| Compound | Space group | System | lab value | Functional | Remark | Result |
|---|---|---|---|---|---|---|
| ScSiGe | Cmcm, #63 | - | - | r²SCAN | doubtful | DOS near EF (about ±0.2 eV) 0.347 states/eV per atom |
| Zr7Co2Pt2 | Imm2, #44 | - | - | r²SCAN | - | shear modulus of elasticity 29.5 GPa; Young's modulus of elasticity 82.2 GPa; Poisson's ratio σ 0.39; density 8.81 g/cc; B 129 GPa; AU 0.50 |
| W31Ag (111) | Fm-3m, #225 | - | - | r²SCAN | - | surface formation energy 3.52 J/m^2 |
| BaCrF6 | C2/m, #12 | - | - | r2SCAN+U | - | K 59 GPa |
| YRu2Cd3 | P6/mmm | at 10 GPa | - | SevenNet-0 (machine-learned potential) | - | atomic volume 19.0 Å³/atom |
| P-43m Cu3TaTe4(100)/Ibam Na3AgO2(110) stack | - | - | - | r2SCAN+rVV10 | - | smallest cross-interface atomic separation 1.84 Å |
| CaAu3Ga | I4mm, #107 | - | CaAu3Ga (Pa-3): volume = 18.77 Å³/atom (273 K, diffraction) | MACE-MPA-0 (machine-learned potential) | - | atomic volume 21.6 Å³/atom |
| Ti3B | Pnma, #62 | - | - | r²SCAN | - | density 4.56 g/cc; formation energy with respect to competing phases 23 meV/atom; atomization energy per atom 5.48 eV per atom; DOS at the Fermi level 0.55 per eV per atom |
| Cu2CoCrO4 | P-3m1, #164 | - | - | r2SCAN+U shifted to the HSE06 gap | - | RI (long-wavelength limit) 2.60; optical dielectric constant 6.77; RI at 589 nm 2.84; long-wavelength Δn 0.195; Δn(589 nm) 0.269; photon energy hν at the 1 per micron onset of direct absorption 3.07 eV |
| wurtzite GaN | P63mc | - | bulk modulus = 187 GPa (wurtzite, bulk material, high-pressure X-ray diffraction) | OFR2 | - | bulk modulus K 187 GPa |
| Y3In2 | P4/mbm, #127 | - | - | r²SCAN | - | ΔEf -0.54 eV per atom |
| L21 YPd2In | - | - | - | r²SCAN | - | energy of the highest-frequency phonon mode 23 meV |